DFT results

Crystal, Space group, Case, lab value, Functional, Remark, Result
Ti-Ir-Pd compound TiIrPd, Cmcm, -, -, r2SCAN, -, DOS at EF with SOC 0.66 per eV per atom
"cubic copper(I) chloride (100) covered by tetragonal zirconia(001), fit 2", -, -, -, r²SCAN+rVV10 with HSE06 band edges, -, valence band offset Ev(ZrO2) − Ev(CuCl) -2.70 eV; conduction band offset Ec(ZrO2) − Ec(CuCl) 0.625 eV
C10H8BrNO2, P-1, -, -, r²SCAN + spin-orbit coupling, -, spin splitting ΔEVB 0.00 meV; linear-in-k valence-band spin-splitting parameter 0.00 eV Å; spin-splitting energy ΔE (CB) 0.00 meV; k-linear conduction-band spin-splitting coefficient 0.00 eV Å
PbFCl-type CaClF, -, -, -, r2SCAN, -, highest infrared-active longitudinal optical mode frequency 440 cm⁻¹
Sc8P2As2Bi3Sb, C2/m, -, -, r2SCAN, -, enthalpy of formation -1.22 eV per atom
thallium lead bismuth sulfide TlPbBiS3, P2_1/m, -, -, r²SCAN+rVV10, -, energy separation ΔE to the next valence band 0.08 eV
BaPt3Ga4, P4/mmm, -, -, HSE06, without LO-TO splitting, top zone-centre optical mode 196 cm⁻¹
Tm2GeO5, Pnma, -, -, HSE06, 4f levels left out, calculated lowest direct bandgap 5.78 eV
zinc tungsten oxide ZnWO4, P2_1/c, -, -, r2SCAN, -, distance between the nearest tungsten and oxygen atoms 1.86 Å; distance between the nearest zinc and oxygen atoms 2.01 Å
spinel CuCr2Se4, -, -, -, r2SCAN, -, distance between the nearest copper and selenium atoms 2.37 Å; distance between the nearest chromium and selenium atoms 2.52 Å
Zr4C3N, R-3m, -, -, r2SCAN, -, "plasma energy 4.40 eV; vF,rms 8.47 ×10⁵ m/s; interconnect figure of merit ρλ 21.8 ×10⁻¹⁶ Ω m²; minimum plasma frequency 3.24 eV; maximum Drude plasma frequency 4.88 eV; ρλ product along the best axis 17.8 ×10⁻¹⁶ Ω m²"
indium aluminum antimonide InAlSb2, P-4m2, -, -, GW (G0W0@r²SCAN), -, calculated lowest direct bandgap 1.39 eV; quasiparticle renormalization factor Z at the VBM 0.77; Z factor at the conduction band edge 0.78; calculated energy gap including spin-orbit interaction 1.17 eV; calculated spin-orbit-corrected direct band-gap energy 1.17 eV
chalcopyrite CuGaS2, I-42d, -, bulk modulus 96 GPa, "LAK, under hydrostatic pressure", -, bulk elastic modulus 84 GPa
titanium oxide TiO, P1, -, -, r²SCAN+U, -, calculated bandgap energy 0.00 eV
SrAl2O4, P21, "Mg on Al's site, site 2a at 0.29 0.66 0.81", -, r²SCAN with HSE06 band edges, -, free-to-bound emission linewidth at 300 K (electron capture in charge state 0) 0.67 eV
strontium silver lead sulfide SrAg2PbS4, I-42m, -, -, optB86b-vdW, -, calculated bandgap energy 0.00 eV
C, R-3m, uniaxial strain ∥ [0001]: +2.4%, "unstrained C (diamond, Fd-3m): band gap 5.48 eV (0 K)", HSE06, -, calculated bandgap energy 0.00 eV
CoPSe(100) surface, Pca2_1, slab thickness = 11.0 Å, -, MACE-MPA-0 (machine-learned potential), -, surface energy σ 0.97 J m-2
calcium magnesium plutonium nitride CaMgPuN3, P2_1/m, -, -, r2SCAN, -, enthalpy of formation -1.19 eV per atom
ZnIn2Te2S2, C2, -, -, r²SCAN+rVV10, -, 3d-projected electron count per Zn site in the occupied bands 10; VBM-referenced center of mass of the occupied Zn 3d partial DOS -6.90 eV; 5s-projected electron count per In site in the occupied bands 1.0; VBM-referenced center of mass of the occupied In 5s partial DOS -6.37 eV; 5p-projected electron count per In site in the occupied bands 1.6; 5s-projected electron count per Te site in the occupied bands 1.8
MgAl2O4, P3m1, -, -, r2SCAN, -, stiffness matrix element C11 378 GPa; stiffness matrix element C12 126 GPa; stiffness matrix element C13 96.8 GPa; stiffness matrix element C33 400 GPa; stiffness matrix element C44 94.0 GPa; stiffness matrix element C14 -42.2 GPa
chromium nickel antimonide CrNiSb2, P-3m1, -, -, r2SCAN, -, bulk elastic modulus 90 GPa
CaAlO(BO3), Ccc2, -, -, r2SCAN, -, powder SHG coefficient 0.35 pm/V; maximum SHG coefficient d for parallel pump and harmonic polarizations 0.58 pm/V; Miller's rule coefficient Δ 0.093 pm/V
potassium magnesium phosphide KMgP, P4/nmm, -, -, GW (G0W0@r²SCAN), -, calculated lowest direct bandgap 2.97 eV; quasiparticle renormalization factor Z at the VBM 0.76; Z factor at the conduction band edge 0.80